Calculations on MgO<sub>6</sub>V<sub>2</sub> (space group C222) with r2SCAN+U yield a crystal density of 2.15 g/cm³.

Calculations on Na<sub>3</sub>NbO<sub>4</sub> (space group C2) with r²SCAN yield a ΔE<sub>f</sub> of -2.3 eV per atom.

With HSE, we obtain for NaBC4O8 (space group Cmcm) a calculated band gap E<sub>g</sub> of 5.4 eV.

With r²SCAN, we obtain for MoZr2C2N (space group P3m1) a minimum optical phonon frequency ω<sub>min</sub> at the Γ point (imaginary modes negative) of 113.7 cm^-1.

With r²SCAN, we obtain for ordered Hf<sub>0.5</sub>Zr<sub>0.5</sub>O<sub>2</sub> (space group P2<sub>1</sub>2<sub>1</sub>2) a static dielectric constant of 24. As measured, Hf0.5Zr0.5O2 (alloy, Pca21) has a static permittivity of 36 (10 nm film, 1 kHz, zero bias, oxygen-rich (10 s ozone dose), ferroelectric, small-signal capacitance).

Calculations on BaHf<sub>2</sub>O<sub>6</sub>Sn (space group Cm) with r2SCAN+rVV10 yield a net magnetic moment μ of 0.0 μB/atom.

Calculations on ordered AlSb<sub>0.75</sub>As<sub>0.25</sub> (space group R3m) with PET-MAD-S 1.6 (machine-learned potential) yield a volume per atom of 28 Å³/atom.

Calculations on InNSr<sub>2</sub> (space group Cmcm) with r2SCAN+rVV10 yield a largest principal value of the plasma frequency tensor of 3.58 eV and a difference between the maximum and minimum plasma frequencies of 2.77 eV.

With GGA-PBEsol, we obtain for AgBiS2 (space group R-3m) a calculated minimum direct band gap of 1.111 eV.

Calculations on CaNiO<sub>8</sub>Pt<sub>3</sub> (space group R-3m) with r2SCAN+U yield a ΔE<sub>f</sub> of -1.2 eV per atom.

With r2SCAN, from the optical spectrum, we obtain for CaPdP (space group P63/mmc) (wavelength: 620, thickness: 10) a free-carrier plasma frequency ω<sub>p</sub> of 5.20 eV.

Calculations on cotunnite-type Br<sub>2</sub>Pb with HSE yield a calculated minimum direct band gap of 4.18 eV. Experiment gives it a band gap of 4.1 eV (8 K, two-photon excitation spectroscopy).